* Hf₃Cu₄Si₂ (hafnium copper silicide) (P-62m), (11-21) face, terminated by 2 Cu, with Hf beneath: DFT-r2SCAN electron work function 4.23 eV
* HfTi4N (C2/c), (11-3) surface: DFT-r2SCAN electron work function 3.44 eV
* CaIr₂Si₂ (calcium iridium silicide) (I4/mmm), (103) face, Ir-terminated, with Si beneath: DFT-r2SCAN electron work function 4.12 eV
* chromium arsenide (CrAs) (P6₃/mmc), (10-11) face, terminated by a half-occupied layer of Cr, with As beneath: DFT-r2SCAN electron work function 4.32 eV
* Sc₅O₇ (scandium oxide) (C2/m), (101) face: r²SCAN+rVV10 electron work function 2.75 eV
* Nd₄MgIr intermetallic (F-43m), (111) face, terminated by 3 Nd, with Mg₃Ir beneath: DFT-r2SCAN electron work function 2.99 eV
* IrCoPtAl intermetallic (P4mm), (110) face, 3.9 Å thick layer: DFT-PBEsol electron work function 5.06 eV
* Ta₂W₃Si₁₀ (tantalum tungsten silicide) (C2/m), (110) face: DFT-r2SCAN electron work function 4.87 eV
* Ti₃W₄ intermetallic (Fmm2), (100) face, 7.9 Å thick layer: AM05 electron work function 3.13 eV
* YTiRuSi₂ (yttrium titanium ruthenium silicide) (I-4m2), (001) face, Si-terminated, with TiRu beneath: DFT-r2SCAN electron work function 4.95 eV
* Ti₂NiAl intermetallic (I4/mmm), (100) face, 6.2 Å thick layer: HSEsol electron work function 4.15 eV
* Y₆Bi₅Se (yttrium bismuth selenide) (C2/m), (131) face, Y₆Bi₅Se-terminated, with Y₆Bi₅Se beneath: r²SCAN+rVV10 electron work function 3.61 eV
* Nd₂IrAg intermetallic (P2₁/m), (100) face: DFT-r2SCAN electron work function 2.76 eV
* Sc3IrO (Cmcm), (001) surface, ending in Sc over O: DFT-r2SCAN electron work function 3.16 eV
* Sr2Pt4In3 (Cmce), (150) surface: DFT-r2SCAN electron work function 3.42 eV
* TaRuRhGa intermetallic (I-4m2), (100) face, 6.2 Å thick layer: DFT-r2SCAN electron work function 4.56 eV
* YRh2B2C (I4/mmm), (112) surface: DFT-r2SCAN electron work function 4.26 eV
* YCo₂B₂ (yttrium cobalt boride) (I4/mmm), (103) face, without spin polarization: DFT-r2SCAN electron work function 3.91 eV
* Nd₂SnTe (neodymium tin telluride) (I4₁/amd), (001) face: DFT-r2SCAN electron work function 3.72 eV
* (110)-oriented bcc tantalum surface: DFT-r2SCAN electron work function 4.85 eV [measured: work function = 4.8 eV (bcc, (110) face)]
* (103)-oriented Y₅AsS₄ surface (Immm): DFT-r2SCAN electron work function 2.53 eV
* (110)-oriented Ti₂BN surface (Cmcm), Ti-terminated, with N, Ti and B beneath: DFT-r2SCAN electron work function 3.10 eV
* MoCoGa (F-43m), (110) surface, 11.8 Å film: mBEEF electron work function 4.48 eV
* MnYSiN, thin (100)-oriented layer, thickness: approx. 7 Å, indexing: ordered cell, substitution: Co for outermost Mn: DFT-HSE06 (remark: doubtful) electron work function 3.30 eV
* (10-11)-oriented Hf₃Sc₂Si₃C surface (P6₃/mcm): DFT-r2SCAN electron work function 3.36 eV
* (001)-oriented Y₅PTe₅ surface (C2/m), terminated by a half-occupied layer of Te, with Te and Y beneath: r²SCAN+rVV10 electron work function 4.22 eV
* AuAg intermetallic (Pmma), (001) face, 10.0 Å thick layer: DFT-HSE06 (remark: doubtful) electron work function 4.88 eV
* Mn₄As₃ (manganese arsenide) (C2/m), (001) face, terminated by a half-occupied layer of Mn, with Mn and As beneath: DFT-r2SCAN electron work function 3.91 eV
* Li₂Nd₂Si₃ (lithium neodymium silicide) (Cmcm), (100) face, Li₂Nd₂Si₃-terminated, with Li₂Nd₂Si₃ beneath: DFT-r2SCAN electron work function 3.57 eV
* Fe₂Co intermetallic (I4/mmm), (105) face: DFT-r2SCAN electron work function 4.40 eV
* La₅Au₂ intermetallic (C2/c), (100) face, La-terminated, with Au beneath: DFT-r2SCAN electron work function 2.50 eV
* MoMnAs₂ (molybdenum manganese arsenide) (Pmn2₁), (001) face, terminated by a half-occupied layer of As, with Mo beneath: DFT-r2SCAN electron work function 4.42 eV